We ran r2SCAN on Ru5Ir intermetallic in P-62m and found that its formation energy from the elements is -0.04 eV atom⁻¹. We ran r²SCAN + SOC on the lead tin telluride PbSnTe2 in R-3m (remark: The undoped crystal's own electrons and holes change the coefficient by 10 μV/K or more up to 10¹⁸ per cm³ at 300 K, up to 10¹⁹ at 600 K and up to 10²⁰ at 900 K, and the second set's often at heavier doping and lower temperature too. Those values hang on the gap, and on giving electrons and holes the same relaxation time. r2SCAN usually makes a gap too narrow. HSE06 gives these bands a gap of 0.06 eV) and found that its intrinsic conductivity normalised by the relaxation time τ at 300 K is 0.56 ×10¹⁸ per Ω m s, its intrinsic conductivity normalised by the relaxation time τ at 600 K is 2.6 ×10¹⁸ per Ω m s and its intrinsic conductivity normalised by the relaxation time τ at 900 K is 7.1 ×10¹⁸ per Ω m s. When the cesium lithium palladium fluoride CsLiPdF6 in P312 is calculated with PBEsol (remark: without LO-TO splitting), the highest phonon wavenumber at q = 0 (without LO–TO splitting) is 596 cm^-1. We ran r2SCAN on NbW8 intermetallic in I4/mmm and found that its bare plasma frequency ωpl is 6.64 eV, its vF,rms is 8.66 ×10⁵ m/s, its ρ0 × λ is 10.2 ×10⁻¹⁶ Ω m², its lowest plasma frequency ωp is 6.50 eV, its largest principal plasma frequency is 6.92 eV and its resistivity × MFP along the best axis is 9.27 ×10⁻¹⁶ Ω m². When yttrium trifluoride in P-3c1 is calculated with r2SCAN, the D_calc is 5.28 g/cm^3, the energy relative to competing phases is 27 meV atom⁻¹ and the E_coh is 6.15 eV atom⁻¹. Experiment gives YF3 (Pnma) a density of 5.07 g/cm³ and a cohesive energy of 6.14 eV per atom (heats of formation). When C4H6O2Te2 in P-1 is calculated with HSE06+D3, the calculated bandgap energy is 1.88 eV. We ran r2SCAN on Ba2CaAlSn2 intermetallic in Ibam and found that its N(EF) with SOC is 0.52 per eV per atom. We ran r²SCANh on EuPO4 in P21/c and found that its modulus of elasticity in shear (isotropic) is 63.5 GPa, its aggregate Young's modulus is 164 GPa, its isotropic Poisson's ratio is 0.287, its elastic modulus C11 is 261 GPa, its elastic modulus C12 is 72.7 GPa and its elastic modulus C13 is 80.8 GPa. Experimentally, it has a shear modulus of 62 GPa (polycrystal) and a Young's modulus of 158 GPa (monazite). When ZrNiIrIn intermetallic in F-43m is calculated with r2SCAN, the V/N is 16.5 A^3/atom. When a (0001) slab of indium gallium oxide In2Ga3O7 in R-3m is calculated with r2SCAN, the surface energy per unit area is 0.04 J m⁻². We ran r²SCAN+rVV10 and r²SCAN on K2NaGaAs2 in Ibam and found that its Fröhlich polaron constant α of conduction electrons is 0.658, its polaron binding energy E_pol (electron) is 15 meV, its electron polaron effective mass is 0.18 m₀ and its effective longitudinal optical phonon frequency is 23 meV. When the silver hafnium fluoride Ag3Hf2F14 in C2/m is calculated with r²SCAN+DMFT at 600 K, the fractional character of one magnetic ion type at the poorer band-gap edge from DMFT is 69 %. We ran PET-OMAD-S (machine-learned potential) on ordered Ga0.8Al0.2Sb in Imm2 and found that its lowest optical-branch frequency at the BZ center (negative for an imaginary mode) is 44.80 cm^-1. When Ir2InB2 in Fddd is calculated with r2SCAN, the Vzz(In) is -11.6 ×10²¹ V/m², the In-site field-gradient asymmetry parameter is 0.95, the magnitude of CQ(In) is 216 MHz, the position of the highest-frequency peak in the indium NQR spectrum is 33.2 MHz, the Vzz(B) is 2.11 ×10²¹ V/m² and the B-site field-gradient asymmetry parameter is 0.79. When a hydrogen interstitial defect in Cd2ZnTe2Se in Cmc21 (in the growth regime where the defect forms most readily) is calculated with r²SCAN+rVV10 with HSE06 band edges, the defect formation energy E^f for a mid-gap Fermi level is 1.96 eV. When 1T-germanium diiodide (-0.75% (0001) biaxial strain) is calculated with HISS, the calculated minimum direct band gap is 2.891 eV. When unstrained GeI2 (P-3m1) is measured, the band gap is 2.59 eV (optical measurement).